DFT results

* Ba3Mo4O16Sr (space group P1, no. 1): r2SCAN shifted to the HSE06 gap refractive index at 589 nm in a direction 32° from the b axis 1.97, RI at 589 nm (vibration direction 4° from a) 2.00, refractive index at 39° from [001] at a wavelength of 589 nm 2.00
* MoTa (space group Pm-3m, no. 221): r²SCAN ρ_calc 13.83 g/cm³, E_compound − E_competing phases -8 meV per atom, cohesion energy 6.99 eV per atom, DOS at the Fermi level 0.57 per eV per atom
* Ag2Ga7Sr3 (space group R-3m, no. 166): r²SCAN reflectance at 450 nm 61 %, reflectance at 550 nm 67 %, reflectance at 633 nm 67 %, reflectance at 650 nm 67 %
* tetragonal O3PbTi: r²SCAN energy above the convex hull 0.0 meV per atom, cohesion energy 5.75 eV per atom, ρ_calc 7.60 g/cm³, formation energy E_f calculated with spin–orbit coupling (SOC) -2.479 eV per atom [experimental value: density 7.72 g/cm³ (ceramic), formation enthalpy -1191 kJ/mol (single crystal, 298 K, Knudsen effusion mass spectrometry with DSC heat capacities)]
* AgCu2PuCl8 (space group P-1): r2SCAN+U+rVV10 average Bader volume of Ag 19.0 Å^3, average Bader volume of Cu 13.7 Å^3, average Bader volume of Pu 18.0 Å^3, average Bader volume of Cl 28.5 Å^3
* BaGa3Mg (space group Cmcm, no. 63): r²SCAN electric field gradient V_zz at Ba 3.80 ×10²¹ V/m², EFG asymmetry parameter η at the Ba site 0.90, modulus of the barium nuclear quadrupole coupling e²Qq/h 21.7 MHz, highest Ba NQR frequency 12.2 MHz, electric field gradient V_zz at Mg -1.62 ×10²¹ V/m², EFG asymmetry parameter η at the Mg site 0.65
* Cl3La3Ni (space group I4132, no. 214): r2SCAN+rVV10 ρ_calc 4.82 g/cm³, cohesion energy 4.82 eV per atom, DOS at the Fermi level 0.523 per eV per atom
* layered CoLiO2: rev-vdW-DF2 shear modulus of a randomly oriented polycrystal 91.0 GPa, isotropic Young's modulus 228 GPa, orientation-averaged Poisson's ratio 0.253, elastic modulus C11 358 GPa, elastic modulus C12 104 GPa, elastic modulus C13 69.4 GPa [experimental value: shear modulus 80 GPa (pulse-echo ultrasound), Young's modulus 198 GPa (pulse-echo ultrasound), Poisson's ratio 0.24 (pulse-echo ultrasound)]
* Ce2HfN4Np (space group P2/m, no. 10): r²SCAN magnetic moment per atom 0.00 μB per atom
* Ca2IrSi (space group R3m): PBEsol + spin-orbit coupling phonon energy at which the cumulative resistivity at 77 K reaches 50% of its total 6.9 meV
* HfO4Si (space group I41/amd, no. 141), defect pair of Ti substituting for Hf and F substituting for O (Ti_{Hf}–F_{O}): HSE (remark: the host may rearrange around F_O(-1)) binding energy for F_{O}′ + Ti_{Hf}′′ ⇌ (F_{O}–Ti_{Hf})′′′ (positive means attraction) -0.93 eV
* MgNi3Ti2 (space group P4/mmm, no. 123): r²SCAN bare intraband plasma frequency ħω_p 4.06 eV, minimum Drude plasma frequency over polarization directions 3.98 eV, lowest plasmon frequency 14.79 eV, opaque-surface solar absorptance α_sol 45 %, luminous transmittance T_lum for a 10 nm thin film 31 %, width of the hyperbolic frequency range 0.00 eV
* C10H9N3O4 (space group P-1, no. 2): r2SCAN+rVV10 H–N nearest-neighbor distance 1.04 Å, C–H nearest-neighbor distance 1.07 Å, O–N nearest-neighbor distance 1.23 Å, C–O nearest-neighbor distance 1.26 Å, minimum C–C interatomic distance 1.36 Å
* FeGaF5 (space group C2/m): r2SCAN+U modulus of elasticity in shear 38.6 GPa, Young's modulus E 92.7 GPa, Poisson's ratio 0.20, ρ_calc 4.18 g/cm³, K 41.3 GPa, universal elastic anisotropy index 3.9
* CrNpO8Sc2 (space group Cmmm, no. 65): r²SCAN energy above the convex hull 70 meV per atom, cohesion energy 6.32 eV per atom, ρ_calc 5.92 g/cm³, formation energy E_f calculated with spin–orbit coupling (SOC) -3.129 eV per atom
* FeRu2V (space group Fm-3m, no. 225): r²SCAN bare intraband plasma frequency ħω_p 3.92 eV, lowest plasmon frequency 9.97 eV, opaque-surface solar absorptance α_sol 36 %, luminous transmittance T_lum for a 10 nm thin film 8 %, mean imaginary part of the interband dielectric function from 800 to 2500 nm 43